Simulation summary

At the r²SCAN+rVV10 level, silver(II) sulfate (space group I4̄) shows a ρ_calc of 4.39 g/cm³, a formation energy ΔE_cp relative to the most competing phases of 22 meV atom⁻¹ and a cohesive energy per atom of 3.97 eV per atom.
According to DFT (PBEsol), the magnesium cadmium mercury selenide MgCdHgSe₃ (space group P3m1) (+1.6% (112̄0) biaxial strain) has a strain-induced change in total energy of 3.149 meV atom⁻¹ and an average in-plane stress (σ_xx + σ_yy)/2 (tensile > 0) of 1.195 GPa.
At the DFT (PBEsol) level, LaAuSn (space group P63mc) shows a ρ_calc of 9.965 g/cm³, a mean nearest-neighbour distance of 2.921 Å, an a-axis length of 4.752 Å, a c-axis lattice parameter of 7.747 Å and a ⟨d⟩ from the La site to its 14 NNs of 3.442 Å. Experiment gives it a = 4.738, c = 7.863 Å (LiGaGe-type hexagonal, single crystal, 296 K, single-crystal XRD).
At the DFT (r2SCAN) level, ClFNa₂ (space group P4/mmm) (remark: doubtful: it includes the strain energy of another functional's geometry) shows an E_mix (ref. NaCl and NaF, both Fm3̄m) of 147.9 meV atom⁻¹.
At the DFT (PBEsol) level, Ge₅Sn (space group I4̄m2) shows a volume of 25 Å³/atom.
At the r²SCAN+rVV10 level, ordered Cs₀.₅Li₀.₅ZnBr₃ (space group I4/mcm) shows a volume of 35 Å³/atom.
At the DFT (PBEsol) level, TaWTi2 (space group Fm-3m) shows a lowest ω_opt(Γ) (< 0 if imaginary) of 81.77 cm-1.
At the DFT (r2SCAN) level, Co5H (space group P-1) shows a ρ_calc of 8.90 g/cm³, a cohesive energy per atom of 4.28 eV per atom and a DOS at E_F of 0.65 per eV per atom.
At the r²SCAN+rVV10 level, CuHRb₂S₂ (space group P2₁/m) shows a calculated E_gap of 1.8 eV.
At the VASP (PBEsol) level, 10^20.3 cm⁻³ Nb-doped WS₂ from growth at 1100 °C and anion share 0.9 shows a log10 of the hole concentration in cm⁻³ of 20.30 and a solute supersaturation Δμ of -0.503 eV.
According to PBE0@PBE, GaAlN2 (space group R-3m) has a calculated E_gap of 4.4 eV.
At the DFT (r2SCAN) level, wurtzite AlN (space group P63mc) shows a volume of 10 Å³/atom. As measured, it has a volume of 10.43 Å³/atom (diffraction).
At the r²SCAN+U level, AlCrO3(AsO4) (space group P1) (element: Li) shows an avg. E_bind of interstitial Li of 4.06 eV per atom, a mean lithium intercalation potential of 4.06 V, a ΔV/V_0 on Li insertion of -2.5 %, a lithium uptake in atoms per formula unit of 1 and an energy above competing phases after full Li insertion of 50 meV atom⁻¹.
At the linear response in PBEsol level, the strontium palladium hydride SrPdH₃ (space group Pm3̄m) shows an electron-phonon coupling constant λ of 0.28.
According to DFT (r2SCAN), intermetallic K₂InBi (space group Ibca) has a ρ_calc of 4.19 g/cm³ and a cohesive energy per atom of 1.98 eV per atom.
According to DFT (r2SCAN), intermetallic Ta₆MnNi₂ (space group I4/mcm) (NM calculation) has a bulk modulus B of 224 GPa.